PBEsol+DMFT gives Ti2Co (space group I4/mmm) an electronic specific heat coefficient of 8.712 mJ/(mol K²). Measurements on Ti2Co (Fd-3m) find a Sommerfeld coefficient of 5.85 mJ/(mol K²) (by heat capacity, on a single crystal).
PBEsol+DMFT gives TiOsFeAl (space group F-43m) (+1.2% biaxial strain parallel to (001)) an electronic specific heat coefficient of 14.544 mJ/(mol K²).
PBEsol+DMFT gives CoAlSi (space group P4/nmm) an electronic specific heat coefficient of 3.960 mJ/(mol K²).
PBEsol+DMFT gives Na2Rh (space group Fm-3m) (under 4 GPa pressure) an electronic specific heat coefficient of 11.337 mJ/(mol K²).
PBEsol+DMFT predicts that LaCuO3 (space group R-3c) (-1.2% uniaxial strain along [11-20]) has an electronic specific heat coefficient of 3.585 mJ/(mol K²).
PBEsol+DMFT gives the (110) face of IrNiO4 (space group I41md) (film thickness 8.8 Å) an electronic specific heat coefficient of 15.372 mJ/(mol K²).
PBEsol+DMFT predicts that the (10-10) face of Hf2V3Fe (space group P63/mmc) (film thickness 4.4 Å) has an electronic specific heat coefficient of 36.462 mJ/(mol K²).
PBEsol+DMFT predicts that Co3AgCu2 (space group P3m1) has an electronic specific heat coefficient of 95.40 mJ/(mol K²).